DFT results

Compound & Space group & Case & Method & Remark & Result & measured \\
\hline
Li$_{4}$CrReO$_{6}$ & C2, monoclinic & - & DFT-HSE06 & - & max abs(m) in Cr atomic spheres 2.43 Bohr magnetons; max abs(m) in Re atomic spheres 0.90 Bohr magnetons & - \\
Sr$_{2}$HfSnO$_{6}$ & P2$_{1}$/c, monoclinic & electrons as charge carriers & r²SCAN+SOC & - & S at carrier concentration 1e+18 cm⁻³ and T = 600 K -509 uV/K; S at carrier concentration 1e+19 cm⁻³ and T = 600 K -318 uV/K; S at carrier concentration 1e+20 cm⁻³ and T = 600 K -172 uV/K; S at carrier concentration 1e+21 cm⁻³ and T = 600 K -76 uV/K & - \\
Mg$_{2}$GaPN$_{4}$ & Pmn2$_{1}$, orthorhombic & - & DFT-r2SCAN & signs depend on the cell's orientation & electrooptic constant r$_{13}$ 0.53 pm/V; electrooptic constant r$_{33}$ -0.52 pm/V; electrooptic constant r$_{51}$ 0.32 pm/V; electrooptic constant r$_{23}$ 0.22 pm/V; electrooptic constant r$_{42}$ 0.01 pm/V & - \\
tetragonal barium molybdate & - & - & SCAN & without LO-TO splitting & highest Γ-point phonon frequency 907 cm^-1 & highest zone-centre phonon = 892 cm⁻¹ (spontaneous Raman) \\
RbAlSiO4 & Pna21 & - & DFT-r2SCAN & - & RMS atomic displacement (Si, a axis, 298 K) 0.084 Å; rms vibrational amplitude of Si in the b direction at 298 K 0.079 Å; Si c-axis RMS displacement at 298 K 0.075 Å; RMS atomic displacement (O, a axis, 298 K) 0.120 Å; rms vibrational amplitude of O in the b direction at 298 K 0.124 Å; O c-axis RMS displacement at 298 K 0.103 Å & - \\
Pb$_{3}$S & P4/nmm, tetragonal & - & r²SCAN+rVV10 & - & volume per atom 28.6 Å3/atom & - \\
Zr6Ga2B & P-62m & - & DFT-r2SCAN & - & modulus of rigidity 58.0 GPa; E-modulus 149 GPa; Poisson coefficient 0.28; density 6.64 g/cm^3; B 113 GPa; universal anisotropy index A^U 0.23 & - \\
Bi$_{2}$TeS$_{2}$ & R3m, rhombohedral & - & r²SCAN+rVV10 & - & lattice thermal conductivity along the most conductive direction at 300 K (BTE, r2SCAN) 2.11 W m-1 K-1 & - \\
CaIn(BO$_{3}$)$_{2}$ & R$\bar{3}$, rhombohedral & - & DFT-r2SCAN & - & ⟨q$_{Bader}$⟩(Ca) 1.66 e; ⟨q$_{Bader}$⟩(In) 2.07 e; ⟨q$_{Bader}$⟩(B) 2.42 e; ⟨q$_{Bader}$⟩(O) -1.43 e & - \\
BaCa2Al2Ge2 & Immm & - & DFT-r2SCAN & - & theoretical band-gap energy 0.00 eV & - \\
Zn$_{4}$BeS$_{5}$ & I$\bar{4}$m2, tetragonal & sulfur self-interstitial ($\mathrm{S_{i}}$), optimal growth conditions for forming the defect & r²SCAN with HSE06 band edges & - & ΔE$_{f}$(q = +2) with the Fermi energy at the VBM 1.10 eV; ΔE$_{f}$(q = +1) with the Fermi energy at the VBM 1.53 eV; ΔE$_{f}$(q = 0) with the Fermi energy at the VBM 2.64 eV; ΔE$_{f}$(q = -1) with the Fermi energy at the VBM 5.76 eV; ΔE$_{f}$(q = -2) with the Fermi energy at the VBM 9.02 eV & - \\
La$_{2}$Ni$_{3}$IrSi$_{4}$ & P$\bar{4}$m2, tetragonal & - & DFT-r2SCAN & - & number of 5d electrons per lanthanum atom in filled states 2.4; barycentre of the filled part of the La 5d band referenced to the Fermi energy -2.97 eV; number of 4f electrons per lanthanum atom in filled states 0.2; barycentre of the filled part of the La 4f band referenced to the Fermi energy -2.11 eV; number of 3d electrons per nickel atom in filled states 8.8; barycentre of the filled part of the Ni 3d band referenced to the Fermi energy -2.32 eV & - \\
YBiO$_{3}$ & C2/c, monoclinic & T/K = 600 & DFT-r2SCAN & - & frequency at 50% cumulative lattice thermal conductivity for 100 nm grains 54 cm^-1; frequency at 90% cumulative lattice thermal conductivity for 100 nm grains 252 cm^-1 & - \\
Co$_{7}$Cu & Fm$\bar{3}$m, cubic & - & PBEsol+SOC & doubtful & D(E) averaged from about 0.2 eV below to about 0.2 eV above E$_{F}$ 1.237 states/eV per atom & - \\
NaLaSe$_{4}$ & P4/nbm, tetragonal & - & r²SCAN+rVV10 & - & zz component of the Na electric-field-gradient tensor in its principal axis system 0.106 ×10²¹ V/m²; electric field gradient asymmetry η at the sodium nucleus 0.00; modulus of the sodium nuclear quadrupole coupling e²Qq/h 0.266 MHz; highest pure quadrupole resonance frequency of sodium 0.133 MHz; zz component of the La electric-field-gradient tensor in its principal axis system 0.62 ×10²¹ V/m²; electric field gradient asymmetry η at the lanthanum nucleus 0.00 & - \\
Sr$_{2}$AsCl & R$\bar{3}$m, rhombohedral & (0001) in-plane biaxial strain of +1% & DFT-HSE06 & - & theoretical band-gap energy 2.06 eV & - \\
double perovskite lanthanum zinc titanate & - & antisite lanthanum on the zinc sublattice ($\mathrm{La_{Zn}}$), optimal growth conditions for forming the defect & r²SCAN with HSE06 band edges & further charges may be stable & ΔE$_{f}$(q = +1) with the Fermi energy at the VBM -0.63 eV & - \\
Cu$_{2}$Au$_{3}$Sb & Cmmm, orthorhombic & - & DFT (LDA) & - & enthalpy of formation 0.10 eV atom⁻¹ & - \\
K$_{2}$MoS$_{4}$ (dipotassium tetrathiomolybdate) & Pnma, orthorhombic & - & r²SCAN+rVV10 & - & modulus of rigidity 10.5 GPa; E-modulus 26.9 GPa; Poisson coefficient 0.28; density 2.63 g/cm^3; B 20.3 GPa; universal anisotropy index A^U 0.46 & - \\
Cs$_{2}$AgTaTe$_{4}$ & Fddd, orthorhombic & - & r²SCAN+rVV10 & - & density 5.49 g/cm^3; E$_{hull}$ (compound itself excluded from the hull) -1 meV atom⁻¹; crystal binding energy relative to isolated atoms 3.67 eV atom⁻¹ & - \\
V$_{2}$Mn$_{3}$Si & Cmmm, orthorhombic & - & DFT-r2SCAN & - & worst-axis resistivity scaling figure of merit ρ$_{0}$ × λ 26.4 ×10⁻¹⁶ Ω m²; current spin polarization 78 % & - \\
HgHfS$_{2}$ & R$\bar{3}$m, rhombohedral & - & r²SCAN+D4 & - & modulus of rigidity 17 GPa; E-modulus 43 GPa & - \\
ZnIn$_{2}$SnO$_{6}$ & R3, rhombohedral & - & DFT-HSE06 & - & theoretical band-gap energy 2.95 eV & - \\
La3Au3Bi4 & I-43d & electrons & r²SCAN+SOC & The undoped crystal's own electrons and holes change the coefficient by 10 μV/K or more up to 10¹⁹ per cm³ at 600 K and up to 10²⁰ at 900 K, and the second set's often at heavier doping and lower temperature too. Those values hang on the gap, and on giving electrons and holes the same relaxation time. r2SCAN usually makes a gap too narrow. HSE06 gives these bands a gap of 0.49 eV & S at carrier concentration 1e+18 cm⁻³ and T = 900 K -188 uV/K; S at carrier concentration 1e+19 cm⁻³ and T = 900 K -209 uV/K; S at carrier concentration 1e+20 cm⁻³ and T = 900 K -236 uV/K; S at carrier concentration 1e+21 cm⁻³ and T = 900 K -95 uV/K & - \\